fluorite-type CoSi2: calculated and measured properties

### Debye temperature
| source | value | notes |
|---|---|---|
| DFT (PBE) | 519.7 K | calculated |
| PET-OMAD-S (machine-learned potential) | 582.2 K | calculated |
| DFT (PBEsol) | 545.8 K | calculated |
| vdW-DF-cx | 538 K | calculated |
| HSE06 hybrid DFT | 543 K | calculated |
| r²SCANh | 570 K | calculated |
| r²SCAN0 | 559 K | calculated |
| BEEF-vdW | 513 K | calculated |
| optB88-vdW | 505.9 K | calculated |
| PBE0 | 530 K | calculated |
| rVV10 | 499 K | calculated |
| r2SCAN meta-GGA | 564 K | calculated |
| optB86b-vdW | 527 K | calculated |
| DFT-LDA | 561 K | calculated |
| measured | 520 K | calorimetric, low-temperature specific heat |
| measured | 510 K | - |

### Superconducting temperature
| source | value | notes |
|---|---|---|
| anisotropic Eliashberg theory in PBEsol | 0.4 K | calculated |
| isotropic Eliashberg theory in PBEsol | 0.3 K | calculated |
| r²SCAN, by McMillan's formula | 0.48 K | calculated |
| isotropic Eliashberg theory in r²SCAN | 0.4 K | calculated |
| r²SCAN, by Allen and Dynes formula | 0.49 K | calculated |
| r2SCAN meta-GGA | 0.4 K | calculated |
| measured | 1.22 K | - |
| measured | 1.4 K | - |
| measured | 1.45 K | - |
| measured | 1.27 K | - |

### Plasma energy
| source | value | notes |
|---|---|---|
| AM05 | 6.471 eV | calculated |
| DFT-LDA | 6.563 eV | calculated |
| r²SCAN, from the optical spectrum | 6.55 eV | calculated |
| RPBE | 6.296 eV | calculated |
| r²SCAN, from the Fermi surface | 6.54 eV | calculated |
| r2SCAN meta-GGA | 6.55 eV | calculated |
| DFT (PBEsol) | 6.467 eV | calculated |
| DFT (PBE) | 6.337 eV | calculated |
| r²SCAN+rVV10 | 6.567 eV | calculated |
| measured | 5.8 eV | optical |

### Volume
| source | value | notes |
|---|---|---|
| vdW-DF2 | 13.75 Å³/atom | calculated |
| PET-OMat (a learned potential that was trained on PBE), at its own relaxed structure and not DFT's | 12.81 Å³/atom | calculated |
| revPBE+D3 | 12.21 Å³/atom | calculated |
| vdW-DF3-opt2 | 12.71 Å³/atom | calculated |
| HSE06 hybrid DFT | 12.38 Å³/atom | calculated |
| SOGGA | 12.39 Å³/atom | calculated |
| revPBE | 13.05 Å³/atom | calculated |
| DFT-LDA | 12.31 Å³/atom | calculated |
| BLYP | 13.38 Å³/atom | calculated |
| PBE0 | 12.36 Å³/atom | calculated |
| r2SCAN meta-GGA | 12.51 Å³/atom | calculated |
| PET-OMATPES (a learned potential that was trained on r²SCAN), at its own relaxed structure and not DFT's | 12.51 Å³/atom | calculated |
| DFT (PBE) | 12.83 Å³/atom | calculated |
| DFT (PBEsol) | 12.49 Å³/atom | calculated |
| measured | 12.87 Å³/atom | diffraction |

### C11
| source | value | notes |
|---|---|---|
| MACE-MPA-0 (machine-learned potential) | 240.9 GPa | calculated |
| DFT (PBEsol) | 262.3 GPa | calculated |
| r2SCAN meta-GGA | 270 GPa | calculated |
| revPBE | 227.2 GPa | calculated |
| CHGNet 0.3.0 (machine-learned potential) | 196.1 GPa | calculated |
| WC | 259.1 GPa | calculated |
| SevenNet-l3i5 (machine-learned potential) | 202.6 GPa | calculated |
| DFT (PBE) | 236.9 GPa | calculated |
| PW91 | 230.3 GPa | calculated |
| PET-OMAD-S (machine-learned potential) | 278.6 GPa | calculated |
| DFT-LDA | 274.3 GPa | calculated |
| optB88-vdW | 217.7 GPa | calculated |
| vdW-DF-cx | 255.3 GPa | calculated |
| GFN1-xTB (tight binding) | 216.8 GPa | calculated |
| measured | 225 GPa | single crystal, 298 K, ultrasonic |

### Entropy at 300 K
| source | value | notes |
|---|---|---|
| r2SCAN meta-GGA | 59.43 J/(K mol CoSi2) | calculated |
| PET-OMAD-S (machine-learned potential) | 59.34 J/(K mol CoSi2) | calculated |
| DFT (PBEsol) | 60.75 J/(K mol CoSi2) | calculated |
| measured | 15.3 cal/(mol K) | standard entropy, CaF2 type, 298 K |